First-principles data

| formula | symmetry | system | experimental value | theory | volume [Å³/atom] |
|---|---|---|---|---|---|
| SiGe<sub>3</sub> | R3m, rhombohedral | - | - | Tersoff (force field) | 21.9 |
| PtHg<sub>5</sub> | P-62m, hexagonal | - | - | PBEsol | 20.2 |
| Fr<sub>2</sub>TeCl<sub>6</sub> | Fm-3m, cubic | - | - | PBEsol | 32.6 |
| Sc<sub>5</sub>Co | C2/m, monoclinic | - | - | PBEsol | 20.6 |
| NaPbInCl<sub>4</sub> | P2<sub>1</sub>/m, monoclinic | - | - | r2SCAN+rVV10 | 28.6 |
| Li4Sr3Sb4 | Immm | - | volume = 26.35 Å³/atom (diffraction) | r2SCAN+rVV10 | 25.8 |
| Sc<sub>3</sub>RuAl<sub>2</sub> | P4/mmm, tetragonal | - | - | mBEEF | 18.2 |
| SiO<sub>2</sub> (silicon dioxide) | C2/m, monoclinic | - | SiO2 (P3121): volume = 12.58 Å³/atom (diffraction) | SevenNet-0 (machine-learned potential) | 8.5 |
| Sc<sub>0.5</sub>Hf<sub>0.5</sub>CoGe | Pnma, orthorhombic | statistically disordered mixed crystal | - | r2SCAN | 15.2 |
| ZrNi<sub>2</sub>Sn<sub>2</sub> | P4/nmm, tetragonal | - | - | r2SCAN | 17.9 |
| LiMgGa<sub>2</sub>AlTe<sub>4</sub> | P2<sub>1</sub>/c, monoclinic | - | - | r2SCAN+rVV10 | 29.8 |
| Al<sub>5</sub>PSb<sub>4</sub> | I-4, tetragonal | - | - | PBEsol | 27.1 |
| RuB | P-6m2 | -1% biaxial strain in the (10-10) plane | - | HSE06 | 9.7 |
| NbTe<sub>4</sub> (niobium tetratelluride) | P4/mcc, tetragonal | - | volume = 27.67 Å³/atom (diffraction) | r2SCAN+rVV10 | 29.4 |
| IrCo<sub>2</sub>Ni<sub>2</sub>Si<sub>10</sub> | R3m, rhombohedral | - | - | PBEsol | 13.2 |
| HfMnIr<sub>2</sub> | Fm-3m, cubic | - | - | r2SCAN | 15.9 |
| rhombohedral LaCuO<sub>3</sub> | - | - | volume = 11.54 Å³/atom (diffraction) | r2SCAN | 11.5 |
| Hf<sub>3</sub>SSe<sub>2</sub>Te<sub>3</sub> | P3m1, trigonal | -1.5% biaxial strain in the (0001) plane | - | HSE06+D3(BJ) | 24.8 |
| Pb2TiNbO6 | P4/mmm | +1% biaxial strain in the (001) plane | - | PBEsol | 12.8 |
| Y<sub>2</sub>RhIrSi<sub>2</sub> | Pmc2<sub>1</sub>, orthorhombic | - | - | r2SCAN | 17.9 |
| Y2AgMg | Fm-3m | - | - | r2SCAN | 25.6 |
| KLiNp<sub>2</sub>Te<sub>4</sub> | Cmcm, orthorhombic | - | - | r2SCAN+rVV10 | 33.7 |
| Ba<sub>2</sub>TaO<sub>5</sub> | Immm, orthorhombic | - | - | r2SCAN | 20.2 |
| In<sub>3</sub>Te<sub>2</sub> | R-3m, rhombohedral | - | - | r2SCAN | 30.9 |